DFT results

crystal; symmetry; system; experiment; method; remark; result
Nd₃Sb₅O₁₂; I-43m, No. 217; -; -; r²SCAN; -; "frequency of the strongest IR mode 428 cm-1; IR intensity of the most intense mode 6353 km/mol; sum of infrared (IR) band intensities 18122 km/mol; maximum polar LO phonon wavenumber 694 cm-1"
cubic YPd₃(100)/monoclinic Al₂O₃(100) stack; -; -; -; r2SCAN+rVV10 with HSE06 band edges; this method failed a lab check: a barrier's change between two metals on one substrate; "electron Schottky barrier 2.52 eV; hole Schottky barrier 4.12 eV"
TaW2Mo; Pmmm; -; -; r²SCAN; -; "interband ε2 at 3 eV 22; interband ε2 at 5 eV 21"
La₃HfBi₅; P6₃/mcm, No. 193; dilute Y impurity; -; r2SCAN+rVV10; "it replaces La; with a chemical potential of -2.76 eV for the replaced atom"; enthalpy of dissolution of the solute from its elemental form -2.03 eV
N; Immm, No. 71; under 3 GPa; N2 (solid) at ambient pressure: refractive index = 1.22 (4 K); TASK; -; "photon energy at which the absorption coefficient reaches 10 μm⁻¹ 8.904 eV; reflectance (589 nm) 3.395 %; index of refraction n for 589 nm light 1.452; k (589 nm) 0.000; index of refraction n for 193 nm light 1.577; k (193 nm) 0.000"
Na₂TlInF₆; R3, No. 146; -; -; r²SCAN; -; CBM effective mass 0.83 m0
AgZn₂InS₄; Pc, No. 7; -; Ag0.5In0.5ZnS2 (alloy): optical gap = 1.95 eV (solid solution of ZnS and AgInS2); HSE; -; "theoretical direct band gap 2.21 eV; theoretical band gap with SOC 2.20 eV; volumetric mass density 4.50 g cm⁻³; decomposition energy (negative if stable) 10 meV atom⁻¹"
ScRu3Ga2; P-3m1; -; -; r²SCAN; -; "spectral reflectance R(λ) at 450 nm 46 %; spectral reflectance R(λ) at 550 nm 38 %; spectral reflectance R(λ) at 633 nm 45 %; spectral reflectance R(λ) at 650 nm 46 %"
Be4PoTe3; I-42m; -; -; HSE06+D3; -; magnetization M 0.00 μ_B/atom
Na₃BiO₃; I-43m, No. 217; electrons in the conduction band; -; HSE06+SOC; The electrons are so heavy that they may hop rather than move in bands, which the calculation assumes; "thermoelectric power (TEP) at 900 K with doping of 1e+18 per cubic centimetre -766 μV/K; thermoelectric power (TEP) at 900 K with doping of 1e+19 per cubic centimetre -568 μV/K; thermoelectric power (TEP) at 900 K with doping of 1e+20 per cubic centimetre -369 μV/K; thermoelectric power (TEP) at 900 K with doping of 1e+21 per cubic centimetre -166 μV/K"
(011)-oriented Ba₂TmCu₃O₇ surface; Pmmm, No. 47; top layer half a plane of Ba, then Cu and, on the other side, top layer half a plane of Ba, then O; -; r²SCAN; -; "γ_avg 1.14 J m⁻²; mean surface stress (fxx + fyy)/2 (tension positive) 1.8 N/m"
(0001)-oriented CaZrTeO₆ surface; P-31c, No. 163; top layer half a plane of Ca, then 3 O, from the bulk band edges; -; r²SCAN; -; surface IP 6.28 eV
LaGaSe₂; Pm, No. 6; at a temperature of 600 K; -; r2SCAN+rVV10; -; "median phonon MFP for thermal transport 14 nm; median speed of heat-carrying phonons 2.3 km/s; median lifetime of the phonons responsible for heat conduction 5.5 ps"
CaSnV₂O₈; C2/m, No. 12; -; -; r²SCAN; -; "ε∞ 3.55; lattice contribution to the static dielectric constant 5.07; index of refraction (n) 1.88; birefringence 0.083; optical reflectivity at photon energies below Eg 0.094; αel 18.6 Å³ per formula unit"
spinel ZnFe₂O₄; -; -; -; r2SCAN+U; -; "square root of the per-axis mean-square displacement (MSD) of Zn at 298 K 0.073 angstrom; square root of the per-axis mean-square displacement (MSD) of Fe at 298 K 0.068 angstrom; square root of the per-axis mean-square displacement (MSD) of O at 298 K 0.071 angstrom"
TlPH₂Se₂; C2/m, No. 12; -; -; r2SCAN+rVV10; -; "theoretical direct band gap 2.11 eV; theoretical band gap with SOC 1.74 eV"
La₆AuSi₂; Immm, No. 71; -; -; r²SCAN; -; "μ0M 0.017 T; spin polarization at EF -7 %"
Fm-3m TbAs(100) on Fm-3m SrS(100); -; -; -; r2SCAN+rVV10; -; "closest atomic contact across the interface 2.91 angstrom; interface dipole 1.37 eV"
Ca₃SiO; Imma, No. 74; -; a = 6.67, b = 9.43, c = 6.67 Å (powder X-ray diffraction, on the paper's own axes); HSE; -; "unit-cell parameter a 6.645 angstrom; unit-cell parameter b 9.400 angstrom; c lattice constant 6.668 angstrom; volumetric mass density 2.620 g cm⁻³; average nearest-neighbor distance 2.508 angstrom"
Mn4FeAl5; P4/mmm; -; -; r²SCAN; -; K0 105 GPa
cubic Co₂MnSi(110) on top of cubic LiBr(100); -; -; -; r2SCAN+rVV10; -; "closest atomic contact across the interface 3.03 angstrom; interface dipole 0.826 eV"
TiNi₂In₂; P-3m1, No. 164; -; -; r²SCAN; -; magnetization M 0.00 μ_B/atom
double perovskite Cs₂NaHoCl₆; -; -; -; r2SCAN+rVV10; -; "averaged Cs self-IFC 19 N/m; averaged Na self-IFC 46 N/m; averaged Ho self-IFC 185 N/m; averaged Cl self-IFC 57 N/m"
LiNiIrO₄; Imma, No. 74; -; -; r2SCAN+U; -; "formation energy relative to the convex hull 24 meV atom⁻¹; volumetric mass density 7.06 g cm⁻³; formation enthalpy with spin-orbit coupling -1.331 eV per atom"